Simulation summary

crystal; symmetry; system; functional; volume per atom [Å^3/atom]; measured
monoclinic SiO₂; #14; (100) plane strained biaxially by +1.5%; non-SCC DFTB (tight binding); 14; unstrained SiO2 (P3221): volume 12.55 Å³/atom (diffraction)
trigonal hafnium vanadium sulfide (HfVS₄); #164; -; rVV10; 20; -
orthorhombic CoPt₂Ni₃ intermetallic; #47; P = 4 GPa; DFT (r2SCAN); 12; -
Sn2Pb3Si3; Amm2; -; rVV10; 32; -
La6InSb2Te3; C2/m; -; r²SCAN+rVV10; 35; -
monoclinic calcium nickel hydride (Ca₂NiH₄); #15; -; DFT (r2SCAN); 13; -
powellite (MoCaO₄); -; -; r²SCANh; 13; volume 12.98 Å³/atom (diffraction)
Co2PtCu4; P1; -; DFT (PBEsol); 12; -
monoclinic ZrSnSe₃Te; #6; -; rev-vdW-DF2; 28; -
Ni8GaAs2; Immm; -; DFT (r2SCAN); 12; -
orthorhombic Fe₃Co₃Sn₂ intermetallic; #47; -; DFT (r2SCAN); 13; -
tetragonal ordered PbSe₀.₄Te₀.₆; #139; -; hybrid DFT (HSE06); 33; -